crystal & symmetry & system & functional & remark & volume [Å³ per atom] & experimental value \\
\hline
Ba6Bi3As & P21/c & - & r2SCAN+rVV10 & - & 47 & - \\
Cd4ZnS4Se & R3m & - & LDA & - & 24 & - \\
gold bismuth oxide AuBi3O6 & P2/m, no. 10 & - & PBEsol+U & - & 15 & - \\
TiMoAgAl intermetallic & Pmmm, no. 47 & - & r2SCAN & - & 16 & - \\
barium zinc copper phosphide BaZnCu2P2 & P-3m1, no. 164 & - & r2SCAN & - & 18 & - \\
MnPt9Au2 & P4/mmm & -1.5% biaxial strain in the (100) plane & MACE-MPA-0 (machine-learned potential) & - & 16 & - \\
LaNiCuZn2 intermetallic & Imm2, no. 44 & - & r2SCAN & - & 18 & - \\
Mn2F7 & P-1 & - & r2SCAN+U+rVV10 & - & 13 & - \\
LuAu2GaS4 & I-4 & - & PBEsol+D3(BJ) & - & 22 & - \\
Mg4Pd2GaAl intermetallic & P-6m2, no. 187 & - & r2SCAN & - & 18 & - \\
scandium sulfide Sc3S & Cmcm, no. 63 & uniaxial strain ε = +1.5% along [010] & PBEsol & - & 19 & - \\
niobium tin bismuth antimonide Nb4Sn4BiSb3 & I4mm, no. 107 & - & PBEsol & - & 22 & - \\
lanthanum aluminum chromium nitride La2AlCr2N5 & P-1, no. 2 & - & r2SCAN & - & 13 & - \\
Ba2NbN3 & C2/c & - & PBEsol & - & 20 & - \\
MgHg3S2Se2 & R3m, no. 160 & - & MACE-MPA-0 (machine-learned potential) & - & 28 & - \\
magnesium gallium sulfide MgGa2S4 & C2/c, no. 15 & - & HSEsol & - & 21 & volume 20.81 Å³/atom (diffraction) \\
zinc indium gallium selenide ZnInGaSe4 & I-4, no. 82 & - & r2SCAN+rVV10 & - & 25 & - \\
calcium copper oxide CaCu2O3 & Cmmm, no. 65 & - & r2SCAN+U & - & 12 & - \\
C16H16ClMnN2O3 & P21, no. 4 & - & r2SCAN+rVV10 & - & 10 & - \\
Sr3MgPtO6 & R-3c & - & r2SCAN & - & 14 & volume 13.56 Å³/atom (293 K, diffraction) \\
strontium tantalum molybdenum oxide Sr2TaMoO6 & I4/m, no. 87 & - & r2SCAN+U & - & 13 & - \\
monoclinic Sr2CaWO6 & - & - & r2SCAN+rVV10 & - & 14 & volume 13.84 Å³/atom (293 K, diffraction) \\
LiCdPS4 & I-4, no. 82 & - & r2SCAN & - & 24 & - \\
Ge5S2Se2Te & Cm, no. 8 & - & MACE-MPA-0 (machine-learned potential) & doubtful: it relaxed to a cell whose proportions differ from the given one's by over 8% & 24 & - \\
sudovikovite (PtSe2) & - & - & rev-vdW-DF2 & - & 21 & volume 20.18 Å³/atom (diffraction) \\
CsMnP2Se7 & C2, no. 5 & - & r2SCAN+rVV10 & - & 29 & - \\
Sc6Au2CO & Fm-3m, no. 225 & - & r2SCAN & - & 17 & - \\
Sn3AsTe2 & I4/mmm, no. 139 & - & r2SCAN+rVV10 & - & 29 & - \\
Al2TeS4 & C2/m & - & r2SCAN+D3(BJ) & - & 23 & - \\
Mn2Fe3Pt3 intermetallic & R-3m, no. 166 & - & PBEsol & not the ground state & 13 & - \\
Rb2WBr2F4 & I4/mmm, no. 139 & - & r2SCAN+U+rVV10 & - & 23 & - \\
BaYPd10 intermetallic & Pmmm, no. 47 & - & r2SCAN & - & 19 & - \\